{"compound": "YPdAu4", "space_group": "R3m, rhombohedral", "method": "DFT-r2SCAN", "density of states at the Fermi energy including spin-orbit interaction [per eV per atom]": 0.49}
{"compound": "a-Ta2O5-TiO2-Nb2O5 (38.5 mol% Ta2O5 and 15.4 mol% Nb2O5, balance TiO2)", "method": "r2SCAN+rVV10", "remark": "a learned potential made the glass; this method failed its lab check; its conductivities tend to be low", "kAF (T = 600 K) [W m-1 K-1]": 0.882}
{"compound": "inverse spinel magnesium orthotitanate", "space_group": "Imma, orthorhombic", "method": "DFT-HSE06", "density ρ [g cm⁻³]": 3.571, "average distance from each atom to its closest neighbor [angstrom]": 1.963, "lattice constant a [angstrom]": 5.923, "b lattice parameter [angstrom]": 5.960, "lattice constant c [angstrom]": 8.453, "minimum distance from Ti to any other atom [angstrom]": 1.915, "observed": "Mg2TiO4 (inverse spinel, Fd-3m): density = 3.55 g/cm³"}
{"compound": "Ba2Cu4Te4O11Cl4", "space_group": "P-1, triclinic", "method": "DFT-r2SCAN", "density ρ [g cm⁻³]": 5.07}
{"compound": "NiSc7Br12", "space_group": "R-3, rhombohedral", "method": "r2SCAN+rVV10", "E_hull [meV per atom]": 0.0, "cohesion energy [eV per atom]": 4.31, "density ρ [g cm⁻³]": 4.28}
{"compound": "Sc2ZrZn6", "space_group": "P6/mmm, hexagonal", "method": "DFT-PBEsol", "min. optical phonon freq. at Γ (imag. as negative) [cm⁻¹]": 103.6}
{"compound": "Rh2Si", "space_group": "Pnma, orthorhombic", "method": "LAK", "Rh spin moment [Bohr magnetons]": 0.00}
{"compound": "Mg3Ru2Ag", "space_group": "P4/mmm, tetragonal", "method": "DFT-HSE06", "enthalpy of formation [eV per atom]": -0.03}
{"compound": "CsNaPtP2", "space_group": "Cmcm, orthorhombic", "method": "r2SCAN+rVV10", "CBM effective mass [m0]": 0.21}
{"compound": "Mn6In2N", "space_group": "P4/mmm, tetragonal", "method": "PET-OMat-S (machine-learned potential)", "mean atomic volume [Å^3/atom]": 13.6}
{"compound": "Ca3Al2Sn4", "space_group": "C2/m, monoclinic", "method": "DFT-r2SCAN", "mean atomic volume [Å^3/atom]": 27.1}
{"compound": "rhombohedral potassium niobate", "space_group": "R3m, rhombohedral", "system": "under uniaxial strain of +1.5% in the [1-100] direction", "method": "DFT-PBEsol", "remark": "without LO-TO splitting", "top zone-centre optical mode [cm⁻¹]": 584, "observed": "unstrained KNbO3 (R3m): highest zone-centre phonon = 600 cm⁻¹ (A1(TO) frequency)"}